Computed values

bismuthinite (bismuth sulphide)
functional: AM05, Reuss's bound, as under hydrostatic pressure
K_0: 23 GPa
experimental value: bulk modulus = 38.9 GPa (powder, pressure-volume equation of state)

Ta3AlB8 (P6/mmm)
functional: r2SCAN
K_0: 288 GPa

Bi4As4Se8Te3S (Pm)
functional: MACE-MPA-0+D3(BJ) (machine-learned potential)
K_0: 33 GPa

barium pentatitanate (P21/c)
functional: r2SCAN
K_0: 140 GPa